r2SCAN+rVV10 predicts that substitutional manganese on the tantalum site (MnTa) (site 2 of 3) in RhTa5 in No. 123 (1 in 20) has a substitution energy of 0.3 eV.

r2SCAN+rVV10 predicts that Ta-terminated TaB2(0001) (aluminium diboride type) covered by Pt(111) (remark: this method failed its lab check) has an ideal work of separation of 6.04 J m⁻², a metal–substrate work of adhesion W_a (not exceeding 2σ_metal) of 4.20 J m⁻² and an equilibrium contact angle of 0 °.

r2SCAN + spin-orbit coupling gives holes in AsSe2 in C2 a peak thermoelectric power factor per relaxation time at 300 K of 11 ×10¹⁰ W/(m K² s), a peak thermoelectric power factor per relaxation time at 600 K of 28 ×10¹⁰ W/(m K² s) and a peak thermoelectric power factor per relaxation time at 900 K of 43 ×10¹⁰ W/(m K² s).

rVV10 gives a sheet of In2SeS in P63mc (1 layer) a hole effective mass (harmonic mean over directions) of 3.557 m₀.

SevenNet-l3i5 (machine-learned potential) predicts that NbTa2CN2 in No. 8 has a modulus of rigidity (Hill average) of 182.1 GPa, a Young's modulus (Voigt–Reuss–Hill average) of 463.7 GPa, a maximum phonon frequency at Γ (simulation cell) of 635.8 cm-1, a mixing energy relative to Ta2NbN3 and Ta2NbC3 in the Amm2 structure of 4.888 meV atom⁻¹, a Poisson's ratio ν_H in the Hill approximation of 0.273 and a longitudinal sound velocity v_l (polycrystalline) of 6.925 km/s.

r2SCAN+rVV10 with HSE06 band edges predicts that substitutional chlorine on the sulfur site (ClS) in TaAg3S4 in No. 215 (in the growth that favours it most) has a formation energy (charge +1, Fermi level at VBM) of 0.42 eV, a formation energy (charge 0, Fermi level at VBM) of 2.07 eV and a formation energy (charge -1, Fermi level at VBM) of 3.45 eV.

HSE06 predicts that Ba4SrH10 in R-3m has a calculated direct gap E_g^dir of 3.09 eV and a calculated electronic band gap E_g with SOC included of 2.06 eV.

r2SCAN predicts that Rb2Re3S6 in C2/c has a ⟨V_Bader⟩(Rb) of 26.3 Å3, a ⟨V_Bader⟩(Re) of 13.5 Å3 and a ⟨V_Bader⟩(S) of 26.7 Å3.

r2SCAN predicts that Sc4Se5S in C2/m has a 3d orbital population per Sc atom (occupied states) of 1.6, a 4p orbital population per Se atom (occupied states) of 4.7, a normalized first moment of the occupied Se 4p projected density of states about E_F of -2.30 eV, a 3p orbital population per S atom (occupied states) of 4.9 and a normalized first moment of the occupied S 3p projected density of states about E_F of -4.09 eV.

HSE06 predicts that Be2MgH6 in No. 72 has a calculated band gap E_g of 6.3 eV.

r2SCAN predicts that TaOCl2Br in No. 12 (remark: doubtful: it includes the strain energy of another functional's geometry) has a formation energy per atom of -1.9 eV/atom.

HSE06 predicts that La2RbCsO4 in No. 187 (-3% uniaxial strain along [1-100]) has an atomic volume of 20 Å^3/atom.

r2SCAN+rVV10 gives SnGeOF2 in No. 12 an electron DOS effective mass of 2.5 m₀, a conduction band effective density of states N_c at 300 K of 1e+20 cm^-3, a splitting between the lowest and second-lowest conduction bands of 0.25 eV, a hole effective mass m_p* of 1.5 m₀, a hole density-of-states effective mass of 3.1 m₀ and an effective density of states at the valence band edge at 300 K of 1.4e+20 cm^-3.

r2SCAN+rVV10 predicts that a neutral copper vacancy (VCu) in C14H8Cu2N6O in No. 15 (Cu-rich) has an energy of formation of 2.4 eV.

PBEsol gives Al6P2AsSb3 in P3m1 a Debye temperature Θ_D from the average sound velocity of 346.2 K.

HSE06 gives BeIn2SnAs2P2 in C2 a calculated smallest direct gap of 1.284 eV.

r2SCAN predicts that Co3Fe3Si2 in No. 160 has a 3d orbital population per Fe atom (occupied states) of 6.8, a normalized first moment of the occupied Fe 3d projected density of states about E_F of -3.04 eV, a 3d orbital population per Co atom (occupied states) of 7.9, a normalized first moment of the occupied Co 3d projected density of states about E_F of -2.57 eV, a 3p orbital population per Si atom (occupied states) of 3.2 and a normalized first moment of the occupied Si 3p projected density of states about E_F of -4.96 eV.

r2SCAN+U predicts that MoTi2Ba3O9 in No. 12 has a pressure derivative of the band gap of -11.7 meV/GPa, a calculated V(dE_g/dV) of 2.06 eV, a calculated volume deformation potential of the minimum direct band gap of 1.98 eV, a relative change in magnetic moment per unit volumetric strain, (dM/M)/(dV/V) of 0.43 and a bulk modulus of 176 GPa.

a hybrid's calculation of manganese's light (HSE06 ΔSCF on r2SCAN+U's structure, scaled to measurement) predicts that NaLi3Mg4Sb4O16 in C2 has a Mn²⁺ emission energy of 2.46 eV.

r2SCAN predicts that Ga4Cu2Sc in No. 166 (on the lattice of ScIr2Ga4) has a mean distance to the closest neighbouring atom of 2.530 angstrom and an average Cu-site bond length (11 nearest neighbors) of 2.748 angstrom.

r2SCAN+rVV10 gives SnBaS2 in No. 62 an atomic volume of 30 Å^3/atom. As measured, SnBaS2 (P21/c) has a volume of 28.57 Å³/atom (diffraction).

r2SCAN predicts that Pd4Ti2ZrSb4 in No. 6 has a shear modulus of elasticity of 38.3 GPa, an elastic modulus of 103 GPa, a lateral contraction ratio ν of 0.35, a density of 8.32 g/cm3, a bulk modulus of 109 GPa and a universal anisotropy index (5G_V/G_R + K_V/K_R − 6) of 0.31.

r2SCAN gives Rh4SrSi4 in No. 137 a closest Si–Si contact distance of 2.38 angstrom, a minimum rhodium–silicon bond distance d_min of 2.39 angstrom and a minimum strontium–silicon bond distance d_min of 3.21 angstrom.

r2SCAN+D3(BJ)-ATM+SOC gives Ag2CsBr3 in No. 71 an atomic volume of 32 Å^3/atom.

PBEsol predicts that V3CrC4 in P4/mmm has a bulk modulus B of 335 GPa.

r2SCAN+rVV10 with HSE06 band edges gives Cd on Te's site in MgCd2Te3 in Cc (site 4a at 0.38 0.42 0.13) (remark: further charges may be stable) a zero-phonon line for hole capture in charge state +1 of 1.10 eV, a structural relaxation energy after a defect of charge +1 captures a hole of 0.55 eV, an emission maximum assuming radiative hole capture by a center of charge +1 of 0.55 eV and a spectral width of the emission at T = 300 K (h⁺ capture, initial q = +1) of 0.40 eV.

HSE06 gives a magnesium vacancy (VMg) in cubic magnesium arsenide in No. 206 (remark: further charges may be stable) a (+2/−1) transition level above the valence band of 0.37 eV, a (+2/−1) transition level below the conduction band of 1.68 eV, a (−1/−2) double acceptor level above the valence band of 0.72 eV and a (−1/−2) double acceptor level below the conduction band of 1.33 eV.

HSE06+BSE predicts that a freestanding sheet of TaSe2H in No. 160 (1 layer) has a binding energy E_bind of the lowest momentum-direct exciton of 0.543 eV.

r2SCAN gives RuLuCsH6 in No. 216 a minimum optical phonon frequency ω_min at the Γ point (imaginary modes negative) of -288.8 cm-1, a one-third of the trace of the high-frequency dielectric tensor of 5.186, a n_∞ (orientational average) of 2.277 and a signed birefringence (n_ε − n_ω) of 0.000.

PBE0 gives a complex of substitutional carbon on the boron site and substitutional silicon on the boron site (CB–SiB) in boron nitride in No. 216 a (+2/0) transition level above the valence band of 4.14 eV.

r2SCAN+rVV10 and r2SCAN predicts that Sr2SiSe4 in No. 40 has an electron Fröhlich parameter α_e of 1.95, a polaron binding energy E_pol (electron) of 41 meV, a polaronic electron mass of 0.74 m₀, a hole Fröhlich parameter α_h of 3.06, a hole polaron binding energy of 66 meV and a polaron-renormalized hole effective mass of 2.5 m₀.

HSE06 + spin-orbit coupling predicts that conduction-band electrons in TeSe3O9 in No. 9 has a S (300 K, doping 1e+18 cm⁻³) of -618 uV/K, a S (300 K, doping 1e+19 cm⁻³) of -420 uV/K, a S (300 K, doping 1e+20 cm⁻³) of -226 uV/K and a S (300 K, doping 1e+21 cm⁻³) of -63 uV/K.